## cubic Cl12Mn3Rb4Sn in Im-3m, cubic
hybrid DFT (HSE06) results
calculated band gap: 3.70 eV

## 1T-ZrSe2 in P-3m1, on the r2SCAN+rVV10 structure
DD-RSH-CAM with spin-orbit coupling results
calculated band gap: 0.84 eV
experiment: band gap = 1.1 eV (1T)

## monoclinic Ge2N8PbSi3 in Pm, monoclinic
HSE06@PBE results
calculated band gap: 2.75 eV

## RbKRuF6 in P312
DFT (r2SCAN) results
calculated band gap: 0.69 eV

## monoclinic Ba8S4Se3 in C2/m, monoclinic
hybrid DFT (HSE06) results
calculated band gap: 0.00 eV

## cubic FMg6NPbSn in F-43m, cubic
hybrid DFT (HSE06) results
calculated band gap: 0.00 eV

## tetragonal CoFeIr2 in P4/mmm, tetragonal
HISS results
calculated band gap: 0.00 eV

## double perovskite ErMoO6Sr2
hybrid DFT (HSE06) results
remark: 4f levels left out
calculated band gap: 1.21 eV

## rhombohedral Br6CsTa in R-3, rhombohedral
DFT (r2SCAN) results
calculated band gap: 2.18 eV

## HgKSe, film, in (001) orientation,, ~7 Å thick, indexed on the ordered crystal's axes, outermost K replaced by Tl
DFT-PBEsol results
calculated band gap: 0.41 eV

## Sn2Te3 in R-3
hybrid DFT (HSE06) results
calculated band gap: 0.39 eV

## orthorhombic GaInS3 in Cmc2_1, orthorhombic, uniaxial strain ε = -3% along [100]
HSE06+D3(BJ) results
calculated band gap: 2.98 eV
experiment: unstrained GaInS3 (P61): band gap = 2.73 eV (imaging spectroscopic ellipsometry)

## cubic F6MgTi in Fm-3m, cubic
TPSSh results
calculated band gap: 5.98 eV

## monoclinic CsPaSe2 in P2_1/m, monoclinic
hybrid DFT (HSE06) results
calculated band gap: 0.34 eV

## monoclinic Ge2Se3TeY6 in C2/m, monoclinic
r2SCAN+rVV10 results
calculated band gap: 0.00 eV

## monoclinic BGaP4Y2 in Pm, monoclinic, with the lattice vectors of GaIn2BP4
GW (G₀W₀@HSE06) results
calculated band gap: 0.67 eV

## tetragonal CrSe4V4 in I4/m, tetragonal, with the lattice vectors of V4CrTe4
BLYP results
calculated band gap: 0.30 eV

## trigonal InKO2 in P-3m1, trigonal
DFT (r2SCAN) results
calculated band gap: 2.87 eV

## half-Heusler HfPdSn in F-43m, cubic
DFT (r2SCAN) results
calculated band gap: 0.48 eV

## monoclinic Ca2LaO6Ta in C2/m, monoclinic
HISS results
calculated band gap: 5.72 eV

## tetragonal AsIn3P2 in P-4m2, tetragonal, P-4m2 chemical order, 44% hetero-pairs
hybrid DFT (HSE06) results
calculated band gap: 1.03 eV

## trigonal Bi2O3 in P-3m1, trigonal
hybrid DFT (HSE06) results
calculated band gap: 1.98 eV
experiment: Bi2O3 (phase not stated): band gap = 2.8 eV (300 K, direct)

## MoMnCo2 in P4/mmm
DFT (r2SCAN) results
calculated band gap: 0.00 eV

## Mg0.75V0.25S in Fm-3m, random alloy
hybrid DFT (HSE06) results
calculated band gap: 2.95 eV